Compound, Symmetry, System, Theory, Remark, Result, experimental value
SrAu4, "C2/m, No. 12", -, r²SCAN, -, number of 5d electrons per gold atom in filled states 9.8; normalized first moment of the occupied Au 5d projected density of states about EF -4.11 eV, -
wurtzite ZnTe, P63mc, at 300 K, r²SCAN+rVV10, -, phononic part of the thermal conductivity for heat flow along the crystallographic a axis 17 W/mK; lattice thermal conductivity along the b axis 17 W/mK; c-axis phonon thermal conductivity kph 17 W/mK, "ZnTe (F-43m): thermal conductivity = 18 W/(m K) (300 K), thermal conductivity = 0.18 W/(cm K), or 18 W/(m K) (300 K, lattice part)"
Ca2Mg3Al, "R-3m, No. 166", -, r²SCAN, -, real part of the dielectric function at 633 nm -15; imaginary part of the relative permittivity at 633 nm 10, -
Sc6In2O, Fm-3m, -, r²SCAN, -, K0 82 GPa, -
NbO(PO4), P4/n, -, r²SCAN, -, depth of the electron polaron state below the conduction band minimum 1.46 eV; electron self-trapping energy 0.64 eV; depth of the small electron polaron state localised on niobium 1.46 eV, -
LaTiGe3, "P6_3/mmc, No. 194", -, r²SCAN, -, Bader partial charge averaged over La sites 1.53 e; Bader partial charge averaged over Ti sites 1.21 e; Bader partial charge averaged over Ge sites -0.91 e, -
ScGeTe3, "P2_1/m, No. 11", -, "Eliashberg theory (on r²SCAN's linear response, with PBEsol's spin-orbit correction)", -, "γ (r2SCAN, with SOC correction if any) 6.61 mJ/(mol K²); Tc (anisotropic Eliashberg, r2SCAN, any SOC correction included) 0.9 K; dimensionless e-ph coupling constant 0.55; superconducting Tc within the isotropic approximation to Eliashberg theory 0.9 K; r2SCAN London penetration depth λL in the clean limit, including any SOC correction 130 nm; ξ0 (clean limit, r2SCAN + any SOC correction) 349 nm", -
Ni3RuSi2, Pmc21, -, r²SCAN, -, shear modulus μ 85 GPa; Young modulus 228 GPa, -
Ba6PN2F3, "C2/m, No. 12", -, r²SCAN+rVV10, -, number of 2p electrons per fluorine atom in filled states 5.7; mean energy of the filled fluorine 2p states measured from the valence band edge -5.47 eV, -
Ta2GaC MAX phase, "P6_3/mmc, No. 194", spin-orbit: if heavy, "the Boltzmann equation for a metal (r²SCAN, scaled by Ziman's formula, with PBEsol's spin-orbit correction)", -, phonon contribution to the resistivity at 77 K from Ziman's formula with the r2SCAN functional and any spin-orbit coupling (SOC) correction 3.34 uOhm cm, -
FrLuO2, "P6_3/mmc, No. 194", -, r²SCAN+D3(BJ)-ATM, -, lowest zone-centre optic mode frequency (negative when imaginary) 33.55 1/cm; mean clamped-ion dielectric constant 4.161; orientationally averaged refractive index in the long-wavelength limit 2.040; optical anisotropy Δn (ne − no) -0.075, -
film of B1 KI (100) on yellow TlI (001), -, -, r²SCAN+rVV10, -, work of interfacial separation 0.236 J/m^2; minimum interfacial distance 3.46 Å; interface dipole potential step ΔV -0.500 eV, -
MnRh4ZnGa2, P4/mmm, -, r²SCAN, -, maximum ρλ over the transport axes 15.6 ×10⁻¹⁶ Ω m², -
Fe2Co2BeAs2, "I4/m, No. 87", -, r²SCAN, -, V/N 12.3 A^3/atom, -
BaMg2BiSb, "P3m1, No. 156", calculated at 300 K, r²SCAN+rVV10, -, frequency below which phonons contribute 50% of κL in 100 nm grains 52 1/cm; frequency below which phonons contribute 90% of κL in 100 nm grains 87 1/cm, -
Hf2Zr3Zn3, "Immm, No. 71", -, r²SCAN, -, intraband plasma frequency 1.99 eV; Fermi velocity vF (rms) 2.18 ×10⁵ m/s; ρ0 × λ 30.0 ×10⁻¹⁶ Ω m²; smallest intraband plasma frequency 1.79 eV; highest plasma frequency ωp in any direction 2.16 eV; product of bulk resistivity and mean free path (ρ0λ) along the optimal axis 25.2 ×10⁻¹⁶ Ω m², -
Zn2SnGeAs4, I-4, "(110) surface, ending in ZnSnAs2 over As, from the bulk band edges", HSE, -, surface ionization potential (IP) 5.18 eV, -
CaYIn4O8, "R3m, No. 160", -, r²SCAN, -, reflectivity at 450 nm 7 %; reflectivity at 550 nm 3 %; reflectivity at 633 nm 7 %; reflectivity at 650 nm 9 %, -
Sc4Co3Zn, P4/mmm, -, r²SCAN, -, net magnetization 0.20 μ_B/atom, -
B2 FeRh, Pm-3m, -, r²SCAN, -, V/N 13.4 A^3/atom, volume = 13.41 Å³/atom (diffraction)
CaYPd2, "Fm-3m, No. 225", -, r²SCAN, -, formation energy from the elements -0.78 eV atom⁻¹, -
Mg3ZnIn, "C2/m, No. 12", -, GGA-PBEsol, -, V/N 20.5 A^3/atom, -
Mg2Zn3SeS4, I-4m2, -, r²SCAN, signs depend on the cell's orientation, second-order nonlinear coefficient d31 -5.82 pm/V, -
LaPS, "Pnma, No. 62", -, r²SCAN, -, average vibrational frequency of the lanthanum atoms 117 1/cm; average vibrational frequency of the phosphorus atoms 261 1/cm; average vibrational frequency of the sulfur atoms 224 1/cm, -
Mg2Ag4ZnGa2, "C2/m, No. 12", -, r²SCAN, -, C11 112 GPa; C12 76.8 GPa; C13 48.3 GPa; C22 86.3 GPa; C23 54.7 GPa; C33 150 GPa, -
huntite-type LaFe3(BO3)4, -, "(10-11) face, on: anion", r²SCAN+U, -, energy of adsorption Ead of H bound to an anion -1.10 eV, -
Sr2Ni2Ru2Si3Ge, C2, -, PET-OMat-S (machine-learned potential), -, lowest zone-centre optic mode frequency (negative when imaginary) 104.8 1/cm, -
YSbAs2, "Pm, No. 6", -, r²SCAN+rVV10, -, V/N 25.4 A^3/atom, -
CaF2, "Fm-3m, No. 225", "bismuth substitutional on calcium, 1 of 8 replaced", GGA-PBEsol, -, net μ_spin per cell 1 μ_B; maximum atom-resolved spin moment 0.295 μ_B, -
Ag2Au6Sb, "Cmmm, No. 65", -, r²SCAN, -, dNN(Au–Au) 2.70 Å; Au–Sb nearest-neighbor distance 2.79 Å; dNN(Ag–Ag) 2.90 Å, -
Y2P4O13, "C222_1, No. 20", -, r²SCAN, signs depend on the cell's orientation, ionic Pockels coefficient r63 0.03 pm/V; ionic Pockels coefficient r41 -0.03 pm/V; ionic Pockels coefficient r52 -0.02 pm/V, -
BaLaPd8B2, "P6/mmm, No. 191", -, r²SCAN, -, reflectivity at 450 nm 50 %; reflectivity at 550 nm 54 %; reflectivity at 633 nm 52 %; reflectivity at 650 nm 51 %, -